Simulation summary

germanium-III, +2.25% shear, axes [110] and [001] / GFN1-xTB (tight binding) / energy relative to the unstrained structure: 1.355 meV/atom / τ_shear: 0.862 GPa
Ti4NiSi (space group P4/mcc) / r2SCAN / G: 53 GPa
tetragonal PdPt9Sc2 (space group P4/mmm, tetragonal) / r2SCAN / mean Bader effective charge QB of Sc: 1.72 e / mean Bader effective charge QB of Pd: 0.15 e / mean Bader effective charge QB of Pt: -0.40 e
monoclinic C11H8Br2N4 (space group Cc, monoclinic) / r²SCAN+rVV10 shifted to the HSE06 gap / calculated optical absorption onset relative to Eg: 0.00 eV / direct absorption onset at α = 10 μm⁻¹: 2.74 eV / absorption coefficient at 589 nm from direct transitions: 0.00 per μm / ideal solar cell efficiency η (thickness L = 0.5 μm, direct absorption): 8.5 %
monoclinic Ag3Se8Sn4 (space group C2/m, monoclinic) / r²SCAN+rVV10 / heat of formation: -0.3 eV/atom
tetragonal calcium titanium oxide (space group I4/mcm, tetragonal) / GLLB-SC / calculated electronic band gap: 4.4 eV [experiment: CaTiO3 (Pnma): band gap 3.2 eV (powder, 295 K, UV-vis absorption)]
orthorhombic CsHg2 (space group Imma, orthorhombic) / r2SCAN / plasma frequency: 2.72 eV / rms band velocity at the Fermi level: 4.16 ×10⁵ m/s / electrical resistivity times electron MFP: 30.2 ×10⁻¹⁶ Ω m² / lowest Drude plasma frequency: 2.47 eV / ωp,max: 2.99 eV / best-axis ρλ: 25.3 ×10⁻¹⁶ Ω m²
orthorhombic Ho2Te3 (holmium(III) telluride) (space group Fddd, orthorhombic) / r²SCAN+rVV10 shifted to the HSE06 gap (remark: 4f levels left out) / calculated optical absorption onset relative to Eg: 0.94 eV / direct absorption onset at α = 10 μm⁻¹: 2.28 eV / absorption coefficient at 589 nm from direct transitions: 1.5 per μm / ideal solar cell efficiency η (thickness L = 0.5 μm, direct absorption): 11.1 %
monoclinic CaCoF5 (space group P21/c, monoclinic) / r²SCAN+U / E above hull: 14 meV/atom / calculated density: 3.31 g cm⁻³
monoclinic As2In5P2Sb (space group Cm, monoclinic), +1.6% [100] uniaxial strain, lateral dimensions fixed / r2SCAN (remark: without LO-TO splitting) / highest-frequency Γ mode without LO–TO splitting: 307 cm⁻¹
orthorhombic InMg5Sc2 (space group Amm2, orthorhombic) / r2SCAN / unscreened Drude plasma energy: 3.60 eV / minimum Drude plasma frequency over polarization directions: 3.46 eV / lowest plasmon excitation energy: 11.88 eV / LSPR quality factor −ε′/ε″ (λ = 633 nm): 0.37 / solar absorptance at zero transmittance: 38 % / T_lum (film thickness 10 nm): 27 %
rhombohedral Ba3O9Rh2 (space group R-3c, rhombohedral) / r2SCAN / shortest Rh–O distance: 1.84 Å / shortest Ba–O distance: 2.84 Å